DFT results

r²SCAN+U gives CoPt₃O₆ (Cmmm, No. 65) a mean Bader basin volume V_Bader of Co of 9.8 Å^3, a mean Bader basin volume V_Bader of Pt of 14.3 Å^3 and a mean Bader basin volume V_Bader of O of 9.8 Å^3.
r²SCAN+U gives Sr₃Hf₂VO₉ (C2/m, No. 12) a shear modulus G of 102 GPa, an E-modulus of 255 GPa, a Poisson coefficient of 0.25, a crystallographic density D_x of 6.90 g/cm3, a hydrostatic bulk modulus of 172 GPa and a universal elastic anisotropy index of 0.14.
r²SCAN+rVV10 gives Tl₄Pu₃TiS₈ (R3̄m, No. 166) a magnetic moment of 1.0 μB per atom.
HSE06 predicts that Zn₂TaN₃ (Cmc2₁, No. 36) has a HSE06 lattice thermal conductivity in the a direction at room temperature from the phonon BTE of 20.49 W/(m K), a phononic thermal conductivity κ_ph parallel to the crystallographic b axis at room temperature from the BTE at the HSE06 level of 21.16 W/(m K), a lattice thermal conductivity along the c axis at room temperature (BTE, HSE06) of 24.06 W/(m K), a Λ_50 at room temperature (phonon BTE, HSE06) of 115.8 nm, a Tr(κ_L)/3 of the isotope-pure crystal at room temperature from the phonon Boltzmann equation with HSE06 of 22.80 W/(m K) and a relative contribution of four-phonon processes to the scattering of heat-carrying modes at room temperature, from the Boltzmann transport equation with HSE06 of 6.3 %.
r2SCAN gives ordered Hf₀.₅Zr₀.₅Au₃ (Pmm2, No. 25) an electric field gradient V_zz at Zr of 1.07 ×10²¹ V/m² and a η of the EFG at Zr of 0.07.
LDA gives Bi₃Se₄ (R3̄m, No. 166) (-1% (0001) biaxial strain) a cell volume per atom of 27 Å^3/atom. As measured, unstrained Bi3Se4 (R-3m) has a volume of 29.67 Å³/atom (diffraction).
r²SCAN+rVV10 predicts that NaTlCa₂I₆ (R3, No. 146) has a Bader partial charge averaged over Na sites of 0.87 e, a Bader partial charge averaged over Tl sites of 0.60 e, a Bader partial charge averaged over Ca sites of 1.53 e and a Bader partial charge averaged over I sites of -0.76 e.
r2SCAN gives TiTa₆C₃S₆ (C2/m, No. 12) an elastic stiffness constant C44 of 81.1 GPa, an elastic stiffness constant C55 of 81.2 GPa, an elastic stiffness constant C66 of 108 GPa, an elastic stiffness constant C15 of 7.6 GPa, an elastic stiffness constant C25 of -6.4 GPa and an elastic stiffness constant C35 of 0.9 GPa.
r2SCAN gives Sc₄HfPt₅ (P4/mmm, No. 123) a shear modulus G of 42.8 GPa, an E-modulus of 117 GPa, a Poisson coefficient of 0.37, a crystallographic density D_x of 12.4 g/cm3, a hydrostatic bulk modulus of 146 GPa and a universal elastic anisotropy index of 0.29.
HSE06 predicts that Sr3AgFe2O8 (Pmm2) has a max abs(m) in Fe atomic spheres of 3.61 Bohr magnetons.
HSE06+BSE predicts that MgGaSiN₃ (Cc, No. 9) (-1% (001) biaxial strain) has a real part of the complex refractive index at 589 nm with excitonic effects of 2.224.
r2SCAN gives Y₅NiS₄ (C2/m, No. 12) an Im ε_inter at ħω = 3 eV of 5.4 and an Im ε_inter at ħω = 5 eV of 5.5.